tetragonal BaSr11Al4O16F4 (P422, No. 89)
functional: DFT-r2SCAN
strongest IR peak position: 704 cm-1
integrated intensity of the strongest infrared absorption band: 4261 km/mol
total intensity of the IR-active modes: 19429 km/mol
highest longitudinal-optic (LO) polar mode frequency: 823 cm-1

tetragonal CsPb2Br5
functional: BLYP
bulk elastic modulus: 7 GPa
measured: bulk modulus = 11.5 GPa (tetragonal layered, high-pressure diffraction)

Y5GaS9 (P-1), (11-1) surface, ending in Y5S9 over 2 Ga, from the bulk band edges
functional: DFT-HSE06
conduction band minimum below the vacuum level: 3.35 eV

tetragonal Sc2TiZnC (P4/mmm, No. 123)
functional: DFT-r2SCAN
EFG tensor eigenvalue Vzz for C: -0.86 ×10²¹ V/m²
C-site field-gradient asymmetry parameter: 0.00

ZnMgPtSb (F-43m)
functional: PET-OMAD-S (machine-learned potential)
remark: doubtful: the cell is unstable against strain in DFT
elastic constant C11: 69.53 GPa
elastic constant C12: 103.8 GPa
elastic constant C44: -0.52 GPa

amorphous Zn53Sn38Ga9 oxide
functional: r²SCAN+rVV10
remark: a learned potential made the glass; this method failed its lab check; its conductivities tend to be low
thermal conductivity (Allen-Feldman, 300 K): 0.812 W/(m K)
thermal diffusivity coefficient at room temperature: 0.310 mm²/s

tetragonal ZnCN2 (I-42d, No. 122), antisite N on the Zn sublattice (N_Zn), at the chemical potentials of the host's decomposition phases
functional: r²SCAN with HSE06 band edges
energy of formation for net charge +2 with the electron chemical potential at the VBM: 5.69 eV
energy of formation for net charge +1 with the electron chemical potential at the VBM: 5.48 eV
energy of formation for net charge 0 with the electron chemical potential at the VBM: 6.02 eV
energy of formation for net charge -1 with the electron chemical potential at the VBM: 7.64 eV

trigonal BaCd2P2 (P-3m1, No. 164)
functional: r²SCAN+rVV10
rigidity modulus: 35.5 GPa
Young's modulus (Y): 88.7 GPa
Poisson ratio (ν): 0.25
calculated density: 5.56 g/cc
bulk modulus (K): 58.7 GPa
elastic anisotropy index Aᵁ: 0.14